Within r²SCAN, tetragonal TiIn intermetallic (P4/mmm, no. 123) is found to have a lowest optical phonon at the zone centre (negative if imaginary) of 172.5 cm⁻¹, a mean linear thermal expansion coefficient at 300 K of 11.09 10⁻⁶/K, a mean Grüneisen parameter at 300 K of 1.686, a heat capacity at constant pressure at 300 K of 49.02 J/(mol K) and an entropy at 298.15 K of 67.24 J/(mol K).

La4AsTe3 (Cmmm) was studied in PET-OMAD-S (machine-learned potential), where its lowest optical phonon at the zone centre (negative if imaginary) equals 48.18 cm⁻¹, its mean linear thermal expansion coefficient at 300 K equals 13.66 10⁻⁶/K, its mean Grüneisen parameter at 300 K equals 1.903, its heat capacity at constant pressure at 300 K equals 199.76 J/(mol K) and its entropy at 298.15 K equals 355.76 J/(mol K).

Within r²SCAN, YAlN2 (C2/m) is found to have a lowest optical phonon at the zone centre (negative if imaginary) of 157.3 cm⁻¹, a mean linear thermal expansion coefficient at 300 K of 4.609 10⁻⁶/K, a mean Grüneisen parameter at 300 K of 0.839, a heat capacity at constant pressure at 300 K of 72.28 J/(mol K) and an entropy at 298.15 K of 64.92 J/(mol K).

PtPd2In (P4/mmm) was studied in PBEsol, where its lowest optical phonon at the zone centre (negative if imaginary) equals 111.3 cm⁻¹, its mean linear thermal expansion coefficient at 300 K equals 11.30 10⁻⁶/K, its mean Grüneisen parameter at 300 K equals 2.496, its heat capacity at constant pressure at 300 K equals 100.92 J/(mol K) and its entropy at 298.15 K equals 157.92 J/(mol K).

tetragonal Pt2MgGa intermetallic (P4/mmm, no. 123) was studied in r²SCAN, where its lowest optical phonon at the zone centre (negative if imaginary) equals 63.14 cm⁻¹, its mean linear thermal expansion coefficient at 300 K equals 12.55 10⁻⁶/K, its mean Grüneisen parameter at 300 K equals 2.307, its heat capacity at constant pressure at 300 K equals 97.60 J/(mol K) and its entropy at 298.15 K equals 145.92 J/(mol K).

Within r²SCAN, tetragonal RuGa2 intermetallic (I4/mmm, no. 139) is found to have a lowest optical phonon at the zone centre (negative if imaginary) of 175.9 cm⁻¹, a mean linear thermal expansion coefficient at 300 K of 10.07 10⁻⁶/K, a thermal expansion coefficient across the c axis at 300 K of 8.989 10⁻⁶/K, a thermal expansion coefficient along the c axis at 300 K of 12.23 10⁻⁶/K, a mean Grüneisen parameter at 300 K of 1.974 and a heat capacity at constant pressure at 300 K of 71.40 J/(mol K). As measured, RuGa2 (Fddd) has a heat capacity of 72.15 J/(mol K) (polycrystal, 300 K, laser flash).

Within r²SCAN, InAlN2 (Pmm2) is found to have a lowest optical phonon at the zone centre (negative if imaginary) of 81.87 cm⁻¹, a mean linear thermal expansion coefficient at 300 K of 3.026 10⁻⁶/K, a mean Grüneisen parameter at 300 K of 0.696, a heat capacity at constant pressure at 300 K of 69.68 J/(mol K) and an entropy at 298.15 K of 67.20 J/(mol K).

MgPt2Al (P4/mmm) was studied in PBEsol, where its lowest optical phonon at the zone centre (negative if imaginary) equals 88.49 cm⁻¹, its mean linear thermal expansion coefficient at 300 K equals 11.09 10⁻⁶/K, its mean Grüneisen parameter at 300 K equals 2.220, its heat capacity at constant pressure at 300 K equals 94.20 J/(mol K) and its entropy at 298.15 K equals 128.20 J/(mol K).

orthorhombic scandium palladium silicide ScPdSi (Pnma, no. 62) was studied in PET-OMAD-S (machine-learned potential), where its lowest optical phonon at the zone centre (negative if imaginary) equals 101.6 cm⁻¹, its mean linear thermal expansion coefficient at 300 K equals 10.93 10⁻⁶/K, its mean Grüneisen parameter at 300 K equals 1.815, its heat capacity at constant pressure at 300 K equals 69.24 J/(mol K) and its entropy at 298.15 K equals 84.75 J/(mol K).

Within PBEsol, orthorhombic Ag3TaSe2Te2 (Cmm2, no. 35) is found to have a lowest optical phonon at the zone centre (negative if imaginary) of 38.17 cm⁻¹, a mean electronic relative permittivity of 6.638, a mean linear thermal expansion coefficient at 300 K of 11.63 10⁻⁶/K, a mean Grüneisen parameter at 300 K of 0.639, a heat capacity at constant pressure at 300 K of 193.60 J/(mol K) and an entropy at 298.15 K of 343.04 J/(mol K).

trigonal barium gallium antimonide BaGaSb (P3m1, no. 156) was studied in PBEsol, where its lowest optical phonon at the zone centre (negative if imaginary) equals 100.2 cm⁻¹, its mean linear thermal expansion coefficient at 300 K equals 16.49 10⁻⁶/K, its mean Grüneisen parameter at 300 K equals 1.467, its heat capacity at constant pressure at 300 K equals 74.64 J/(mol K) and its entropy at 298.15 K equals 134.58 J/(mol K).

orthorhombic magnesium platinum oxide MgPt3O6 (Cmmm, no. 65) was studied in PET-OMAD-S (machine-learned potential), where its lowest optical phonon at the zone centre (negative if imaginary) equals 130.4 cm⁻¹, its mean linear thermal expansion coefficient at 300 K equals 5.561 10⁻⁶/K, its mean Grüneisen parameter at 300 K equals 1.269, its heat capacity at constant pressure at 300 K equals 182.3 J/(mol K) and its entropy at 298.15 K equals 172.9 J/(mol K).

Within PBEsol, alpha-SrSi2 is found to have a lowest optical phonon at the zone centre (negative if imaginary) of 62.09 cm⁻¹, a mean linear thermal expansion coefficient at 300 K of 11.14 10⁻⁶/K, a mean Grüneisen parameter at 300 K of 1.294, a heat capacity at constant pressure at 300 K of 68.49 J/(mol K) and an entropy at 298.15 K of 91.86 J/(mol K).

orthorhombic lanthanum vanadium oxide LaVO4 (Pban, no. 50) was studied in PBEsol, where its lowest optical phonon at the zone centre (negative if imaginary) equals 92.63 cm⁻¹, its heat capacity at constant pressure at 300 K equals 115.38 J/(mol K) and its entropy at 298.15 K equals 122.52 J/(mol K).

orthorhombic WMoRuPt intermetallic (Pmmm, no. 47) was studied in PBEsol, where its lowest optical phonon at the zone centre (negative if imaginary) equals 116.5 cm⁻¹, its mean linear thermal expansion coefficient at 300 K equals 6.574 10⁻⁶/K, its mean Grüneisen parameter at 300 K equals 2.339, its heat capacity at constant pressure at 300 K equals 97.68 J/(mol K) and its entropy at 298.15 K equals 134.32 J/(mol K).

trigonal RuPt2 intermetallic (P-3m1, no. 164) was studied in PBEsol, where its lowest optical phonon at the zone centre (negative if imaginary) equals 78.30 cm⁻¹, its mean linear thermal expansion coefficient at 300 K equals 7.922 10⁻⁶/K, its thermal expansion coefficient across the c axis at 300 K equals 8.278 10⁻⁶/K, its thermal expansion coefficient along the c axis at 300 K equals 7.209 10⁻⁶/K, its mean Grüneisen parameter at 300 K equals 2.550 and its heat capacity at constant pressure at 300 K equals 75.72 J/(mol K).